1. Ca2LaYTe4 (P2/m, no. 10): hybrid DFT (HSE06) theoretical energy band gap 0.00 eV
2. La3Ga2Ge4 (C2/m, no. 12): DFT (r2SCAN) orbital-resolved DOS at EF for La 5d (eV⁻¹ per La atom) 0.40, orbital-resolved DOS at EF for La 4f (eV⁻¹ per La atom) 0.13, orbital-resolved DOS at EF for Ga 4s (eV⁻¹ per Ga atom) 0.054, orbital-resolved DOS at EF for Ga 4p (eV⁻¹ per Ga atom) 0.18, orbital-resolved DOS at EF for Ge 4s (eV⁻¹ per Ge atom) 0.078, orbital-resolved DOS at EF for Ge 4p (eV⁻¹ per Ge atom) 0.21
3. CaP4 (P21/c, no. 14), (100) surface plane, half a layer of Ca termination above P: DFT (r2SCAN) theoretical energy gap at the surface 0.59 eV
4. Ga5Ge2 (C2/m, no. 12): DFT (r2SCAN) ρ 4.77 g/cm3, energy relative to competing phases 19 meV per atom, cohesive energy 3.12 eV/atom
5. P63mc BeO(11-20) on Fm-3m HfN(100): r²SCAN+rVV10 (remark: this method missed its lab check) film's through-thickness static dielectric constant κ 6.70
6. Zr4CoBi2 (I4/mcm): DFT (r2SCAN) 4d orbital population per Zr atom (occupied states) 3.1, occupied Zr 4d band centre relative to EF -1.81 eV, 3d orbital population per Co atom (occupied states) 7.8, occupied Co 3d band centre relative to EF -2.10 eV, 6s orbital population per Bi atom (occupied states) 1.7, occupied Bi 6s band centre relative to EF -11.19 eV
7. Mo2Al2C (P63/mmc): rev-vdW-DF2 near-Fermi-level density of states (DOS, window half-width ≈ 0.2 eV) 0.379 states/eV per atom
8. ordered ZnSiAs0.5P1.5 (C2, no. 5), arsenic monovacancy (V_As), in the growth that favours it most: r²SCAN with HSE06 band edges E_form at the VBM (q = +1) 1.81 eV, E_form at the VBM (q = 0) 2.52 eV, E_form at the VBM (q = -1) 3.79 eV
9. Cu4LiI5 (R-3m, no. 166): GFN1-xTB (tight binding) G_Hill 27.68 GPa, Hill-averaged Young's modulus 72.18 GPa, c11 99.12 GPa, c12 43.05 GPa, c13 44.10 GPa
10. Tl3S2 (Pm): hybrid DFT (HSE06) theoretical lowest direct bandgap 0.96 eV
11. C15H9Br3N2O4S (P-1, no. 2): r²SCAN+rVV10 electric field gradient Vzz at S 3.79 ×10²¹ V/m², S-site field-gradient asymmetry parameter 0.10, absolute value of eQV_zz/h at the sulfur nucleus 6.35 MHz, highest zero-field quadrupole resonance frequency of the S nuclei 3.18 MHz
12. W3Cr (Fm-3m, no. 225): DFT (r2SCAN) 5d orbital population per W atom (occupied states) 4.9, occupied W 5d band centre relative to EF -3.18 eV, 3d orbital population per Cr atom (occupied states) 5.1, occupied Cr 3d band centre relative to EF -2.28 eV
13. smithsonite (ZnCO3), at 4.5 GPa: DFT (r2SCAN) lowest optical phonon frequency at Γ (imaginary shown as negative) 156.0 cm⁻¹, isotropic average of the lattice thermal conductivity tensor at 300 K 7.589 W/(m K), κ_lat ⊥ c at 300 K 7.370 W/(m K), c-axis κ_lat at 300 K 8.026 W/(m K), κl,avg (300 K, no isotope scattering) 7.736 W/(m K) [observed: ZnCO3 (R-3c) at ambient pressure: thermal conductivity 3.43 W/(m K) (polycrystal, 97% dense, 308 K, steady state); ZnCO3 (smithsonite, R-3c) at ambient pressure: thermal conductivity 2.56 W/(m K) (298 K)]
14. MgB4 (Pnma, no. 62): DFT (r2SCAN) mean Bader atomic volume of magnesium 5.5 Å^3, mean Bader atomic volume of boron 9.7 Å^3
15. LaIr2Ga5 (Immm, no. 71): DFT (r2SCAN) intraband plasma frequency 4.63 eV, r.m.s. Fermi speed 6.26 ×10⁵ m/s, interconnect figure of merit ρλ 15.1 ×10⁻¹⁶ Ω m², smallest intraband plasma frequency 3.86 eV, plasma frequency along the direction where it is highest 5.24 eV, ρ0λ along the best axis 12.1 ×10⁻¹⁶ Ω m²
16. Pca21 HfO2(110) on P21/c As2Se3(010): r²SCAN+rVV10 work of separation 0.46 J/m², minimum atom–atom distance between film and substrate 2.62 angstrom, interfacial dipole energy 0.05 eV